DFT results

- C12H12Cu2N8 (space group P21/c): r²SCAN+rVV10 E_hull 226 meV atom⁻¹, crystal binding energy relative to isolated atoms 4.88 eV per atom, crystal density 1.93 g/cm³
- Ca5MnO6 (space group C2/m): r²SCAN+U E_hull 15 meV atom⁻¹, crystal density 3.66 g/cm³
- monoclinic C₁₀H₁₆B₂N₂O₂ (space group C2/c): r²SCAN+rVV10 E_hull 231 meV atom⁻¹, crystal binding energy relative to isolated atoms 4.74 eV per atom, crystal density 1.31 g/cm³
- monoclinic CuMnRhO₆ (space group C2/c): r²SCAN+U E_hull 145 meV atom⁻¹, crystal density 5.77 g/cm³
- monoclinic Rb₂CaCeO₄ (space group P2/m): r2SCAN meta-GGA E_hull 0.0 meV atom⁻¹, crystal binding energy relative to isolated atoms 5.09 eV per atom, crystal density 4.88 g/cm³
- LiLaOS (space group P4/nmm): r2SCAN meta-GGA E_hull 0.0 meV atom⁻¹, crystal binding energy relative to isolated atoms 5.56 eV per atom, crystal density 4.56 g/cm³
- trigonal KZnAsCl₆ (space group P312): r²SCAN+rVV10 E_hull 65 meV atom⁻¹, crystal binding energy relative to isolated atoms 2.84 eV per atom, crystal density 2.70 g/cm³
- tetragonal Cs₂TlHg₂F₇ (space group I4/mmm): r2SCAN meta-GGA E_hull 55 meV atom⁻¹, crystal binding energy relative to isolated atoms 2.99 eV per atom, crystal density 6.76 g/cm³, E_form (SOC) -2.091 eV per atom
- rhombohedral CdS (space group R3m): r²SCAN+rVV10 E_hull 0.0 meV atom⁻¹, crystal binding energy relative to isolated atoms 2.99 eV per atom, crystal density 4.79 g/cm³; vs observed: CdS (hexagonal, P63mc): density = 4.82 g/cm³ (298 K); CdS (phase not stated): cohesive energy = 128 kcal/mol
- Rb2BiNpTe4 (space group P2/m): r²SCAN+rVV10 E_hull 6 meV atom⁻¹, crystal binding energy relative to isolated atoms 3.47 eV per atom, crystal density 6.06 g/cm³, E_form (SOC) -1.012 eV per atom
- triclinic Mo₁₃O₃₃ (space group P1): r²SCAN+U E_hull 45 meV atom⁻¹, crystal density 4.77 g/cm³
- tetragonal NaPuMoO₄(SeO₄) (space group I4̄): r2SCAN meta-GGA E_hull 55 meV atom⁻¹, crystal binding energy relative to isolated atoms 5.00 eV per atom, crystal density 6.02 g/cm³, E_form (SOC) -2.048 eV per atom
- Cs2Th2S5 (space group Cmce): r²SCAN+rVV10 E_hull 0.0 meV atom⁻¹, crystal binding energy relative to isolated atoms 5.38 eV per atom, crystal density 5.67 g/cm³, E_form (SOC) -2.088 eV per atom
- orthorhombic ZnNiCoO(PO₄)₂ (space group Pnma): r²SCAN+U E_hull 104 meV atom⁻¹, crystal density 4.10 g/cm³
- AgFe2I2Br6 (space group P-1): r²SCAN+U+rVV10 E_hull 110 meV atom⁻¹, crystal density 4.15 g/cm³, E_form (SOC) -0.441 eV per atom
- hexagonal ErAl₃C₃ (space group P6₃/mmc): r2SCAN meta-GGA (remark: 4f levels left out) E_hull 0.0 meV atom⁻¹, crystal density 5.48 g/cm³
- triclinic In₂SiSe₃ (space group P1̄): r²SCAN+rVV10 E_hull 149 meV atom⁻¹, crystal binding energy relative to isolated atoms 3.47 eV per atom, crystal density 4.96 g/cm³
- Ag2BO2F (space group Cmcm): r2SCAN meta-GGA E_hull 89 meV atom⁻¹, crystal binding energy relative to isolated atoms 4.51 eV per atom, crystal density 5.11 g/cm³
- rhombohedral Rb₃EuF₆ (space group R3̄m): r2SCAN meta-GGA E_hull 62 meV atom⁻¹, crystal binding energy relative to isolated atoms 4.28 eV per atom, crystal density 3.69 g/cm³
- orthorhombic Rb₂SeS₂ (space group Cmc2₁): r²SCAN+rVV10 E_hull 0.0 meV atom⁻¹, crystal binding energy relative to isolated atoms 3.08 eV per atom, crystal density 3.46 g/cm³
- monoclinic BaAgMgF₆ (space group C2/m): r2SCAN meta-GGA E_hull 45 meV atom⁻¹, crystal binding energy relative to isolated atoms 4.40 eV per atom, crystal density 4.77 g/cm³
- triclinic C₃₉H₃₁NO₄S (space group P1): r²SCAN+rVV10 E_hull 208 meV atom⁻¹, crystal binding energy relative to isolated atoms 5.23 eV per atom, crystal density 1.37 g/cm³
- tetragonal KPaO₂S (space group P4mm): r2SCAN meta-GGA E_hull 31 meV atom⁻¹, crystal binding energy relative to isolated atoms 6.05 eV per atom, crystal density 5.49 g/cm³, E_form (SOC) -2.891 eV per atom
- monoclinic K₃Rh₂IrSe₆ (space group C2/m): r2SCAN meta-GGA E_hull 3 meV atom⁻¹, crystal binding energy relative to isolated atoms 3.81 eV per atom, crystal density 5.98 g/cm³, E_form (SOC) -0.834 eV per atom
- HgIn2NpBr6 (space group R3): r²SCAN+U E_hull 144 meV atom⁻¹, crystal density 4.58 g/cm³
- rhombohedral Rb₄LaNp₃Se₈ (space group R3̄m): r²SCAN+rVV10 E_hull 0.0 meV atom⁻¹, crystal binding energy relative to isolated atoms 4.61 eV per atom, crystal density 5.83 g/cm³, E_form (SOC) -1.828 eV per atom
- C7H4CuN4O3 (space group P-1): r²SCAN+rVV10 E_hull 337 meV atom⁻¹, crystal binding energy relative to isolated atoms 5.15 eV per atom, crystal density 2.11 g/cm³
- brannerite-type MgV₂O₆: r2SCAN meta-GGA E_hull 13 meV atom⁻¹, crystal binding energy relative to isolated atoms 5.78 eV per atom, crystal density 3.65 g/cm³
- orthorhombic Cs₂PdBr₂Cl₂ (space group Cmmm): r²SCAN+rVV10 E_hull 15 meV atom⁻¹, crystal binding energy relative to isolated atoms 3.18 eV per atom, crystal density 3.78 g/cm³
- orthorhombic Na₂BO₂(OH) (space group Pnma): r2SCAN meta-GGA E_hull 0.0 meV atom⁻¹, crystal binding energy relative to isolated atoms 4.78 eV per atom, crystal density 2.41 g/cm³
- monoclinic AgIn(SeO₄)₂ (space group C2/m): r2SCAN meta-GGA E_hull 1 meV atom⁻¹, crystal binding energy relative to isolated atoms 3.64 eV per atom, crystal density 4.82 g/cm³
- orthorhombic YTaO₄ (space group Cmc2₁): r2SCAN meta-GGA E_hull 89 meV atom⁻¹, crystal binding energy relative to isolated atoms 7.38 eV per atom, crystal density 7.05 g/cm³, E_form (SOC) -3.472 eV per atom; vs observed: YTaO4 (M' monoclinic, P2/c): formation enthalpy = -2067 kJ/mol, or -3.571 eV/atom (powder, 298 K, oxide melt solution calorimetry with literature oxide enthalpies); YTaO4 (phase not stated): density = 7.5 g/cm³ (Nb-activated phosphor)